Computed values

PBEsol+DMFT at 600 K with a fixed double counting, paramagnetic run on tetragonal LaNi2P2 (space group I4/mmm, tetragonal) finished: DMFT spectral gap in the paramagnetic state = 0.0 eV, mass enhancement m*/m from DFT+DMFT = 1.17, DMFT Sommerfeld coefficient per mole of formula units = 8.1 mJ/(mol K²), maximum instantaneous local moment along a single axis (DMFT) = 1.00 Bohr magnetons, maximum single-axis long-lived local moment of the paramagnetic phase from DMFT = 0.10 Bohr magnetons; vs experiment: band gap 0 eV (metallic, no gap), Sommerfeld coefficient 7.4 mJ/(mol K²) (at low temperatures, from the heat capacity, on a polycrystal)
r2SCAN+DMFT at 600 K with a fixed double counting, paramagnetic run on tetragonal La3Ni2B2N3 (space group I4/mmm, tetragonal) finished: DMFT spectral gap in the paramagnetic state = 0.0 eV, mass enhancement m*/m from DFT+DMFT = 1.08, DMFT Sommerfeld coefficient per mole of formula units = 8.1 mJ/(mol K²), maximum instantaneous local moment along a single axis (DMFT) = 0.99 Bohr magnetons, maximum single-axis long-lived local moment of the paramagnetic phase from DMFT = 0.04 Bohr magnetons; vs experiment: band gap 0 eV (a metal, no gap), Sommerfeld coefficient 26 mJ/(mol K²) (roughly, with some nitrogen vacancies, from the low-temperature heat capacity, on a polycrystal)
PBEsol+DMFT at 600 K, paramagnetic run on rutile-type RuO2, double counting: following, bands: pbesol, kelvin: 600 finished: DMFT spectral gap in the paramagnetic state = 0.0 eV, mass enhancement m*/m from DFT+DMFT = 1.70, DMFT Sommerfeld coefficient per mole of formula units = 14.7 mJ/(mol K²), maximum single-axis long-lived local moment of the paramagnetic phase from DMFT = 0.70 Bohr magnetons, maximum instantaneous local moment along a single axis (DMFT) = 1.68 Bohr magnetons; vs experiment: RuO2 (P42/mnm): Sommerfeld coefficient 5.13 mJ/(mol K²) (from 1.1 to 10 K, from the heat capacity, on a single crystal); RuO2 (rutile, P42/mnm): band gap 0 eV (metallic, no gap)
PBEsol+DMFT at 600 K with a fixed double counting, paramagnetic run on hexagonal Ti2AlN (space group P6_3/mmc, hexagonal) finished: DMFT spectral gap in the paramagnetic state = 0.0 eV, mass enhancement m*/m from DFT+DMFT = 1.16, DMFT Sommerfeld coefficient per mole of formula units = 5.2 mJ/(mol K²), maximum instantaneous local moment along a single axis (DMFT) = 1.55 Bohr magnetons, maximum single-axis long-lived local moment of the paramagnetic phase from DMFT = 0.07 Bohr magnetons; vs experiment: band gap 0 eV (MAX phase, a metal, no gap), Sommerfeld coefficient 5.92 mJ/(mol K²) (MAX phase, low-temperature heat capacity)
PBEsol+DMFT at 600 K with a fixed double counting, paramagnetic run on MAX-phase Cr2AlC, double counting: fixed, bands: pbesol, kelvin: 600 finished: DMFT spectral gap in the paramagnetic state = 0.0 eV, mass enhancement m*/m from DFT+DMFT = 1.38, DMFT Sommerfeld coefficient per mole of formula units = 9.2 mJ/(mol K²), maximum single-axis long-lived local moment of the paramagnetic phase from DMFT = 0.35 Bohr magnetons, maximum instantaneous local moment along a single axis (DMFT) = 1.934 Bohr magnetons; vs experiment: Cr2AlC (P63/mmc): band gap 0 eV (a metal, no gap), Sommerfeld coefficient 17.16 mJ/(mol K²) (on a polycrystal)
PBEsol+DMFT at 600 K with a fixed double counting, paramagnetic run on orthorhombic La2Ni2In (space group Pbam, orthorhombic) finished: DMFT spectral gap in the paramagnetic state = 0.0 eV, mass enhancement m*/m from DFT+DMFT = 1.15, DMFT Sommerfeld coefficient per mole of formula units = 8.7 mJ/(mol K²), maximum instantaneous local moment along a single axis (DMFT) = 1.00 Bohr magnetons, maximum single-axis long-lived local moment of the paramagnetic phase from DMFT = 0.07 Bohr magnetons; vs experiment: La2Ni2In (P4/mbm): band gap 0 eV (a metal, no gap), Sommerfeld coefficient 13 mJ/(mol K²) (from 1 to 4 K, from the heat capacity, on single crystals)
PBEsol+DMFT at 600 K with a fixed double counting, paramagnetic run on Co2B (space group I4/mcm) finished: DMFT spectral gap in the paramagnetic state = 0.0 eV, mass enhancement m*/m from DFT+DMFT = 1.79, DMFT Sommerfeld coefficient per mole of formula units = 32.9 mJ/(mol K²), maximum instantaneous local moment along a single axis (DMFT) = 1.49 Bohr magnetons, maximum single-axis long-lived local moment of the paramagnetic phase from DMFT = 0.46 Bohr magnetons; vs experiment: band gap 0 eV (a metal, no gap), Sommerfeld coefficient 13.401 mJ/(mol K²)
PBEsol+DMFT at 600 K with a fixed double counting, paramagnetic run on B20 MnSi (space group P213), double counting: fixed, bands: pbesol, kelvin: 600 finished: DMFT spectral gap in the paramagnetic state = 0.0 eV, mass enhancement m*/m from DFT+DMFT = 2.10, DMFT Sommerfeld coefficient per mole of formula units = 13.3 mJ/(mol K²), maximum single-axis long-lived local moment of the paramagnetic phase from DMFT = 0.80 Bohr magnetons, maximum instantaneous local moment along a single axis (DMFT) = 2.05 Bohr magnetons; vs experiment: MnSi (B20, P213): Sommerfeld coefficient 36 mJ/(mol K²) (helical magnetic state); MnSi (P213): band gap 0 eV (a metal, no gap)